Calculated properties

At the PBEsol+DMFT level, monoclinic Ir-Ru compound IrRu3 in C2/m shows a γ of 10.640 mJ/(mol K²).
At the PBEsol+DMFT level, hexagonal Re-Co compound ReCo3 in P63/mmc shows a γ of 15.684 mJ/(mol K²).
According to PBEsol+DMFT, rutile RuO2 has a γ of 13.647 mJ/(mol K²). In the lab, RuO2 (P42/mnm) shows a Sommerfeld coefficient of 5.13 mJ/(mol K²) (from 1.1 to 10 K, from the heat capacity, on a single crystal).
At the PBEsol+DMFT level, monoclinic Lu2Mo2C3 (lutetium molybdenum carbide) in C2/m (under biaxial strain of -1.5% in the (001) plane) shows a γ of 4.767 mJ/(mol K²).